Simulation summary

DFT-r2SCAN gives orthorhombic Zr11Ir4Zn9 (space group Cmmm) a net magnetization of 0.1 Bohr magnetons per atom.
As measured, ThOTe (P4/nmm) has an optical gap of 1.45 eV (at an unstated temperature, by optical absorption, on a single crystal). DFT-HSE06 gives tetragonal ThOTe (thorium oxytelluride) (space group P4/nmm) (structure relaxed at the r²SCAN level) (remark: it relaxed far from the starting structure) a computed smallest direct gap of 1.42 eV.
r2SCAN+rVV10 gives CoAs (space group P63/mmc) a shear modulus G of 87 GPa and an elastic modulus of 221 GPa.
DFT-r2SCAN predicts that Y5NiIr4 (space group P4/mmm) has a wavelength of the reflectance dip of 450 nm and a reflectivity at the dip of 32 %.
PBEsol+SOC predicts that CsCl-type plutonium monotelluride has a net magnetization of 2.8 Bohr magnetons per atom.
DFT-r2SCAN gives tetragonal Ag7Al (space group P4/mmm) an unscreened free-electron (Drude) plasma energy of 7.96 eV, a minimum unscreened plasma energy over polarizations of 7.88 eV, a −Re(ε)/Im(ε) at a wavelength of 633 nm of 5.2, an α_s (opaque sample) of 14 %, a luminous transmittance of a 10 nm thick film of 51 % and a spectral width of the hyperbolic regime of 0.00 eV.
r2SCAN+rVV10 predicts that monoclinic Cs2ZnTeS (space group P21/m) has a convex hull distance ΔE_hull of 78 meV/atom, an E_coh of 2.87 eV/atom, a ρ of 4.13 g/cc and a formation energy per atom including spin-orbit coupling of -1.105 eV/atom.
DFT-PBEsol predicts that orthorhombic SrMgAuSiGe (space group C2221) has a near-Fermi-level density of states (DOS, window half-width ≈ 0.4 eV) of 0.237 states/eV per atom, a Voigt–Reuss–Hill shear modulus of 42.91 GPa, a modulus of elasticity (Hill average) of 106.7 GPa, a Γ-point frequency of the computational cell's topmost phonon branch of 355.2 1/cm, a ΔE_mix vs. I-4m2 SrMgAuSi2 and I-4m2 SrMgAuGe2 of -0.973 meV/atom and a ν_VRH of 0.243.
Slack's formula on r2SCAN's elastic constants gives rhombohedral GaAlO3 (space group R-3) a lattice thermal conductivity at 300 K from the Slack model of 23.4 W/(m·K).
MACE-MPA-0 (machine-learned potential) predicts that rhombohedral V3Mn4Ge (space group R-3m) has a lowest zone-centre optic mode frequency (negative when imaginary) of 176.5 1/cm.
DFT-r2SCAN gives pyrochlore yttrium iridate a mean linear CTE at 300 K of 6.8 ppm/°C, a linear thermal expansivity α averaged over the range 300–1000 K of 8.0 ppm/°C, a direction-averaged linear thermal expansivity at 300 K from a full quasi-harmonic calculation of 7.1 ppm/°C, an electronic part of the thermal expansion of -0.1 ppm/°C, a Gruneisen constant at 300 K of 1.62 and a thermal pressure coefficient at 300 K of 4.3 MPa/K.
DFT (LDA) gives monoclinic CuAgAlFeS4 (space group P2) (2:2 superlattice) (remark: not the ground state) a net magnetization of 0.5 Bohr magnetons per atom.
r2SCAN with HSE06 band edges predicts that a Ta-for-U substitution (TaU) in tetragonal Li4UO5 (space group I4/m) has an E_ZPL (electron capture, initial charge 0) of 2.86 eV, a relaxation energy for electron capture in charge state 0 of 1.23 eV, an average vibrational quantum for electron capture by a centre of charge 0 of 57 meV, a lower-bound Huang-Rhys factor for capture of an electron by the defect with charge 0 of 21.7, a classical electron capture barrier ΔE_b (initial charge 0) of 0.54 eV and an emission peak energy for radiative electron capture in charge state 0 of 1.63 eV.
MACE-MPA-0 (machine-learned potential) predicts that LaZnSn2Si (space group I4mm) has a lowest zone-centre optic mode frequency (negative when imaginary) of 39.64 1/cm.
r2SCAN+rVV10 gives monoclinic ordered Hg0.5Cd0.5Te (space group Cm) a vibrational Helmholtz free energy at 50 K of 14 meV/atom, a vibrational Helmholtz free energy at 100 K of 3 meV/atom, a vibrational Helmholtz free energy at 200 K of -33 meV/atom, a vibrational Helmholtz free energy at 298 K of -81 meV/atom, a vibrational Helmholtz free energy at 600 K of -273 meV/atom and a vibrational Helmholtz free energy at 1000 K of -587 meV/atom.
r2SCAN+U gives Ba2Co2AlF11 (space group P32) a computed smallest direct gap of 3.85 eV.
DFT-r2SCAN predicts that the (100) surface plane of orthorhombic Ca4PtZn3 (space group Pmm2) (terminated by Ca2Zn2 over Ca2PtZn) has a work function φ of 3.0 eV.
DFT-r2SCAN predicts that rhombohedral Ir3Pt (space group R-3m) has a density of states at the Fermi level of 1.04 per eV per atom.
DFT-r2SCAN gives W on Hf's site next to a vacancy of Hf in HfZrO4 (space group Pc) (an ordered alloy) (remark: the host may rearrange around W_Hf–v_Hf(+1); W_Hf–v_Hf can rearrange into a lower defect; a level of W_Hf–v_Hf may be missing) an E(+/2-) - E_VBM of 0.84 eV.
DFT-HSE06 gives MnPt3O8 (space group P2/m) a computed electronic band gap of 1.0 eV.
DFT-r2SCAN gives tetragonal Ni9IrGe2 (space group P4/mmm) a local magnetic moment on Ir of 0.80 μB.
BEEF-vdW predicts that the (10-10) surface plane of trigonal Pd2Au3CuSn6 (space group P-3m1) (10.9 Å thin film) has a near-Fermi-level density of states (DOS, window half-width ≈ 0.2 eV) of 0.495 states/eV per atom.
DFT-r2SCAN gives orthorhombic CaC2O4 (calcium oxalate) (space group Pmna) an average volume per atom of 16 A^3/atom.
DFT-r2SCAN gives monoclinic Sc8C2N3 (space group C2/m) an elastic stiffness C11 of 275 GPa, an elastic stiffness C12 of 66.0 GPa, an elastic stiffness C13 of 49.2 GPa, an elastic stiffness C22 of 269 GPa, an elastic stiffness C23 of 50.9 GPa and an elastic stiffness C33 of 244 GPa.